Formula	Space group	System	Theory	Result	experiment
Cr1 Ni1 Te3	R-3	-	DFT (r2SCAN)	magnitude of the Cr quadrupole coupling constant 2.48 MHz; highest NQR transition frequency for Cr 1.24 MHz; electric field gradient V_zz at Te -21.1 ×10²¹ V/m²; (V_xx − V_yy)/V_zz at the Te site 0.18	-
thallium occupying Ge or Si lattice sites at the interface of germanium on (111)-oriented silicon	-	2D concentration of 1.95×10¹⁴ atoms per cm²	hybrid DFT (HSE06)	energy with respect to the main interfacial site when replacing Si in the silicon interior 0.37 eV; energy of the substitutional solute in the first atomic layer on the Ge side, relative to the primary interface site 0.06 eV; ΔE (substituting for Ge in Ge atomic layer 2, relative to the main interface site) 0.00 eV; energy with respect to the main interfacial site when replacing Ge in the germanium interior -0.06 eV	-
Co2 Mn1	C2/m	-	DFT (r2SCAN)	orbital-resolved DOS at E_F for Mn 3d (eV⁻¹ per Mn atom) 0.36; orbital-resolved DOS at E_F for Co 3d (eV⁻¹ per Co atom) 0.52	-
SrRuIn4	Cmcm	-	DFT (r2SCAN)	unscreened free-electron (Drude) plasma energy 3.99 eV; minimum unscreened ħω_p over polarizations 3.49 eV; energy of the lowest plasmon mode 11.70 eV; −ε′/ε″ (633 nm) 0.34; solar-weighted absorptance of an optically thick sample 35 %; T_vis of a 10 nm film 25 %	-
LaP7	P21/c	-	DFT (r2SCAN)	elastic stiffness constant C44 41.9 GPa; elastic stiffness constant C55 45.7 GPa; elastic stiffness constant C66 43.0 GPa; elastic stiffness constant C15 3.0 GPa; elastic stiffness constant C25 -5.3 GPa; elastic stiffness constant C35 1.2 GPa	-
ScInW2N6	Pm	-	HSEsol	lowest optical phonon frequency at Γ (imaginary shown as negative) 56.84 cm⁻¹	-
FeCl2·2H2O	C2/m	-	r²SCAN+U+rVV10	net magnetic moment μ 0.0 μB/atom	saturation moment per atom 0.4722 μB (in a saturating field, 4 K, static-field magnetization)
P2 Se6 Ta1	R3	-	r²SCAN+rVV10	G 16.8 GPa; tensile modulus 39.4 GPa; Poisson's ratio ν 0.17; mass density 5.32 g cm⁻³; bulk modulus under hydrostatic loading 18.5 GPa; universal elastic anisotropy (A_U) 1.5	-
1L SnO on a Bi (0001) electrode	-	-	r²SCAN+rVV10	ideal work of separation (unrelaxed) 0.319 J/m^2; interface distance d 2.955 Å; contact work function 4.128 eV; E_vac(with sheet) − E_vac(without sheet) -0.161 eV	-
ordered MgGa0.5Al0.5	P4/mmm	-	DFT (r2SCAN)	width of the photon-energy range with hyperbolic dispersion 0.00 eV; avg. Im ε_inter for λ from 800 to 2500 nm 28	-
PdCo4	C2/m	-	DFT (r2SCAN)	mean atomic volume 12 Å³ per atom	-
Ga12 Hf1	Im-3	-	DFT (r2SCAN)	electric field gradient V_zz at Hf 0.00 ×10²¹ V/m²; electric field gradient V_zz at Ga -5.20 ×10²¹ V/m²; (V_xx − V_yy)/V_zz at the Ga site 0.48; magnitude of the Ga quadrupole coupling constant 21.5 MHz; highest NQR transition frequency for Ga 11.2 MHz	-
Cu2CrTe4	I-42m	-	r²SCAN+rVV10	centre-to-centre layer separation in the crystal 5.81 Å; shortest interatomic distance between layers 3.79 Å	-
Ra2MgRuO6	Fm-3m	-	DFT (r2SCAN)	electric field gradient V_zz at Ru -6.02 ×10²¹ V/m²; (V_xx − V_yy)/V_zz at the Ru site 0.00; magnitude of the Ru quadrupole coupling constant 67.0 MHz; highest NQR transition frequency for Ru 20.1 MHz; electric field gradient V_zz at O 6.02 ×10²¹ V/m²; (V_xx − V_yy)/V_zz at the O site 0.38	-
Ge1 Ir3 Sc2	R-3m	-	DFT (r2SCAN)	elastic stiffness constant C11 355 GPa; elastic stiffness constant C12 119 GPa; elastic stiffness constant C13 133 GPa; elastic stiffness constant C33 361 GPa; elastic stiffness constant C44 55.5 GPa; elastic stiffness constant C14 13.2 GPa	-
ordered Ni3Ga0.5Al1.5	P21/m	-	DFT (r2SCAN)	formation energy per atom -0.5 eV per atom	-